DFT results

Calculations on Zr2PtZn (Amm2, no. 38) with r2SCAN yield a σ_abs/V for a small spherical nanoparticle in water at λ = 400–700 nm of 17 μm²/μm³ and a σ_abs/V for a small spherical nanoparticle in water at λ = 700–1350 nm of 4.8 μm²/μm³.

Calculations on Mg2Rh2Si (P4/mbm, no. 127) with r2SCAN yield a mean atomic volume of 15.9 Å³ per atom.

With r2SCAN+rVV10 with HSE06 band edges, we obtain for an Au (111)/Rb2Se (111) Schottky contact (remark: this method failed a lab check: a barrier's change between two metals on one substrate) an n-type barrier height of 2.24 eV and a p-type barrier height of 0.393 eV.

Calculations on InxGa1−xP (x = 0.6875)/InxGa1−xP (x = 0.125), strained to GaAs0.5P0.5 (001) with HSE06 with spin–orbit coupling yield a conduction band offset ΔE_c (positive if lower in In0.6875Ga0.3125P) of 0.218 eV, a valence band offset ΔE_v (positive if lower in In0.125Ga0.875P) of 0.135 eV, a computed E_g(In0.6875Ga0.3125P) of 1.711 eV and a computed E_g(In0.125Ga0.875P) of 2.063 eV.

With r2SCAN+rVV10, we obtain for Ge3As2Te6 (R-3m, no. 166) a zz component of the As electric-field-gradient tensor in its principal axis system of -0.73 ×10²¹ V/m², an As quadrupolar asymmetry parameter η_Q of 0.00, an absolute value of eQV_zz/h at the arsenic nucleus of 5.52 MHz and an As NQR frequency ν_NQR (highest line) of 2.76 MHz.

Calculations on a (110) slab of disodium peroxide (NaO) (Cmce, no. 64) (4.3 Å film) with HSE06 yield a surface electron affinity χ of 0.99 eV.

Calculations on Mg3VS4 (P63/mmc) with r2SCAN+rVV10 yield a mean atomic volume of 17.1 Å³ per atom.

With r2SCAN, we obtain for wurtzite lithium bromide a maximum thickness-shear electromechanical coupling coefficient k² of 8.8 %, a maximum effective transverse piezoelectric coefficient e_31,f of 0.27 C m⁻² and a largest energy harvesting figure of merit e_31,f²/ε of 1.6 GPa.

Calculations on calcium hafnium oxide (CaHfO3) (P4mm, no. 99) with r2SCAN yield a m_e* of 0.63 m_0.

Calculations on InGa2Te4 (I-42m, no. 121) with HSE06 (remark: doubtful: it includes the strain energy of another functional's geometry) yield a formation energy from the elements of -0.33 eV per atom.

Calculations on Mn6CoRu (Cmmm, no. 65) with r2SCAN yield a computed bandgap of 0.00 eV.

Calculations on CeRh3 (Pm-3m, no. 221) with B3LYP yield a cell parameter a of 4.083 Å. Experiment gives it a = 4.015 Å (polycrystal, powder X-ray diffraction).

Calculations on BaGa2Sn6 (P4/mmm, no. 123) with r2SCAN yield a reflectance at a wavelength of 450 nm of 76 %, a reflectance at a wavelength of 550 nm of 77 %, a reflectance at a wavelength of 633 nm of 76 % and a reflectance at a wavelength of 650 nm of 76 %.

With r2SCAN with HSE06 band edges, we obtain for a La-on-W antisite defect (LaW) in La6WO12 (R-3, no. 148) (remark: further charges may be stable) a ZPL energy for electron capture by the -2 charge state of 3.48 eV, a lattice reorganization energy λ (e⁻ capture, initial q = -2) of 0.80 eV, a mean energy of the phonons coupled to electron capture by a center of charge -2 of 50 meV, a lower limit on the Huang–Rhys factor for electron capture by a center of charge -2 of 16.1, a classical ΔE_b for nonradiative electron capture at charge -2 of 2.24 eV and a PL band maximum ħω_max for radiative capture of a CBM electron in charge state -2 of 2.68 eV.

With r2SCAN, we obtain for a neutral O vacancy defect (VO) in copper metagermanate (CuGeO3) (R-3, no. 148) (site 18f at 0.07 0.18 0.4, O-rich) an unrelaxed defect formation energy of 4.13 eV and a net moment change of 0.0 μB.

With r2SCAN, we obtain for LaYMn2Si2C (Cm, no. 8) a stiffness matrix element C44 of 88.0 GPa, a stiffness matrix element C55 of 66.7 GPa, a stiffness matrix element C66 of 66.1 GPa, a stiffness matrix element C15 of 12.5 GPa, a stiffness matrix element C25 of -1.2 GPa and a stiffness matrix element C35 of -21.0 GPa.

With HSE06, we obtain for Hf6NiPt (Pm-3, no. 200) a lowest zone-center optical phonon frequency (negative if imaginary) of 67.34 cm^-1.

With N12, we obtain for MoCr2InB4 (Pmmm, no. 47) an electronic density of states near the Fermi level (within about 0.2 eV) of 0.556 states/eV per atom.

Calculations on LiHg2TlS4 (I-42m, no. 121) with SG4 yield a directionally averaged hole effective mass (harmonic mean) of 0.235 m_0, a G_H of 13.78 GPa, a VRH Young's modulus of 37.45 GPa, an elastic modulus C11 of 52.36 GPa and an elastic modulus C12 of 39.44 GPa.

Calculations on Li on Mg's site in Mg2TeSe (R3m) with r2SCAN+rVV10, against HSE06's band edges yield a distance of the deepest charge transition level from the closer band edge of 0.80 eV, an acceptor transition level relative to the valence band maximum of 0.80 eV, a classical capture barrier of 0.95 eV and an acceptor PL peak energy of 1.35 eV.

With r2SCAN+rVV10, we obtain for Ba2Cu2USe5 (C2/m, no. 12) a magnetic moment per atom of 0.20 μB per atom.

Calculations on Pd (001) on a ScPO4 (100) substrate with r2SCAN+rVV10 with HSE06 band edges yield an n-type barrier height of 2.67 eV.

With HSEsol, we obtain for Mg4Cd4Zn7GeSe16 (P1, no. 1) a mean atomic volume of 24.7 Å³ per atom.

With r2SCAN with spin–orbit coupling, we obtain for NbNi8Pt3 (P3m1, no. 156) a magnetocrystalline anisotropy constant of 1.41 MJ/m³, an E_MCA of 0.16 meV per magnetic atom, a μ₀H_a of 9.5 T, a magnetic hardness parameter κ of 3.58, an upper limit of the energy product of 27 kJ/m³ and a magnetic polarization J (spin only) of 0.37 T.

With rev-vdW-DF2, we obtain for SnSb2Te4 (R-3m, no. 166) a formation energy from the elements of -0.17 eV per atom. In the lab, it shows a formation enthalpy of -143.6 kJ/mol (298 K, EMF measurements).

With r2SCAN with spin–orbit coupling, we obtain for NaInGe2O6 (C2/c, no. 15) a valence-band spin splitting of 0.00 meV, a linear spin-splitting coefficient for holes of 0.00 eV Å, a conduction band spin-splitting energy of 0.00 meV and a spin-splitting coefficient α for conduction electrons of 0.00 eV Å.

With r2SCAN, we obtain for RaLa2PtO5 (P4/mbm, no. 127) a convex hull distance ΔE_hull of 0.0 meV atom⁻¹, a cohesive energy E_c of 6.12 eV per atom, a density ρ of 8.96 g/cm^3 and a formation energy with SOC of -2.872 eV per atom.

With r2SCAN, we obtain for ZrPt2Al4 (Pnma, no. 62) a zirconium 4d density of states at the Fermi energy per eV per zirconium atom of 1.07, a platinum 5d density of states at the Fermi energy per eV per platinum atom of 0.16 and an aluminum 3p density of states at the Fermi energy per eV per aluminum atom of 0.27.

With r2SCAN+U, we obtain for Mg2CoTa2O8 (C2/c) a modulus of the Co atomic spin moment with SO coupling of 2.62 μB and a net spin magnetisation including spin-orbit coupling of 3.00 μB per formula unit.

Calculations on BaHgS2 (Pmc21, no. 26) with r2SCAN and r2SCAN+rVV10 yield a n_a of 2.453, a refractive index n_b (E ∥ b) of 2.475 and a refractive index for light polarized along the c axis of 2.493.

With r2SCAN+rVV10, we obtain for the ZrN (100)/YNi2 (100) interface a work of separation of 2.46 J m⁻², a minimum interfacial distance of 1.89 Å and a contact potential difference Φ(ZrN) − Φ(YNi2) of -1.87 eV.

Calculations on Al0.75La0.25O1.5 glass with r2SCAN+rVV10 (remark: a learned potential made the glass; this method failed its lab check; its conductivities tend to be low) yield a diffuson thermal conductivity (Allen-Feldman) at 300 K of 0.993 W/m·K and a thermal diffusivity a (T = 300 K) of 0.436 mm²/s.